Computed values

Task: estimate the r2SCAN+rVV10 result for Sr(001) on Mo2C(111) (ζ-Fe2N structure).
Answer: work of separation 1.87 J/m², work of adhesion (at most twice the metal's surface energy) 0.837 J/m², contact angle 0 degrees and spacing 1.63 Å

Task: estimate the r2SCAN+rVV10 result for the F-43m BP (110)/P-43m Cu3NbSe4 (110) interface.
Answer: work of separation 0.93 J/m², shortest distance across 2.11 Å and interface dipole 1.04 eV

Task: estimate the r2SCAN+rVV10 result for RbAgTe (P63/mmc, no. 194) (at a temperature of 300 K).
Answer: median free path (heat carriers) 23 nm, median speed (heat carriers) 1.7 km/s and median lifetime (heat carriers) 12 ps

Task: estimate the r2SCAN+rVV10 result for Tl2PbI2Cl2 (I4/mmm).
Answer: distance to the next valence band 1.01 eV

Q: What does r²SCAN give for CaAlF5 (P212121, no. 19)?
A: The energy above hull is 28 meV/atom, the cohesive energy is 5.44 eV/atom and the density is 3.27 g/cm³.

Task: estimate the r²SCAN result for B2 PdCu (Pm-3m).
Answer: volume 13.3 Å³ per atom
As measured, PdCu (Pm-3m) has a volume of 13.34 Å³/atom (diffraction).

Q: What does r²SCAN give for Ca2MgZn4Al3 (P-4m2, no. 115)?
A: The unscreened plasma energy of free electrons is 5.94 eV, the lowest plasmon is 12.30 eV, the plasmonic quality −ε1/ε2 at 633 nm is 0.09, the sunlight absorbed by an opaque piece is 34 %, the daylight through a 10 nm film is 23 % and the width of hyperbolic range is 0.00 eV.

Task: estimate the r²SCAN result for NiPt3 (Pmm2, no. 25).
Answer: formation energy -0.01 eV per atom

Task: estimate the MACE-MPA-0 (a learned potential that was trained on PBE), at its own relaxed structure and not DFT's result for tetragonal Mn2B.
Answer: formation energy -0.40 eV per atom
In experiments on Mn2B (I4/mcm), the formation enthalpy is -91.6 kJ/mol (tetragonal, 298 K).

Task: estimate the r²SCAN result for MnFeZn (I4mm).
Answer: colour CIELAB (L*) 78, colour CIELAB (a*) 0.00, colour CIELAB (b*) 2 and colour CIELAB (C*) 2

Task: estimate the r2SCAN+rVV10 result for Cs3RuCl6 (C2/m, no. 12).
Answer: energy above hull 52 meV/atom, cohesive energy 3.44 eV/atom and density 3.57 g/cm³

Task: estimate the r²SCAN result for Ag4Ga (Fdd2).
Answer: resistivity times mean free path along worst axis 15.7 ×10⁻¹⁶ Ω m²

Task: estimate the r2SCAN+rVV10 result for Zn3GaAsS3 (Pmm2).
Answer: density 4.49 g/cm³, energy above competing phases 49 meV/atom and cohesive energy 3.34 eV/atom

Q: What does r²SCAN give for Cs3YTa2O8 (P-3m1)?
A: The mean Bader basin volume (Cs) is 34.9 Å³, the mean Bader basin volume (Y) is 12.7 Å³, the mean Bader basin volume (Ta) is 11.6 Å³ and the mean Bader basin volume (O) is 18.6 Å³.

Q: What does r²SCAN give for Ca2Rh2Sb (C2/c, no. 15)?
A: The plasma frequency is 2.50 eV, the rms Fermi velocity is 4.67 ×10⁵ m/s, the resistivity times mean free path is 39.9 ×10⁻¹⁶ Ω m², the lowest plasma frequency is 1.68 eV, the highest plasma frequency is 3.45 eV and the resistivity times mean free path along best axis is 24.1 ×10⁻¹⁶ Ω m².

Q: What does r²SCAN give for Sr2CaNi9 (R-3m) (remark: metallic, and in good metals electrons carry most of the heat)?
A: The bulk over shear modulus is 2.43, the longitudinal sound speed is 4.79 km/s, the transverse sound speed is 2.47 km/s, the mean sound speed is 2.77 km/s, the Debye temperature is 334 K and the minimum lattice thermal conductivity is 0.89 W/(m K).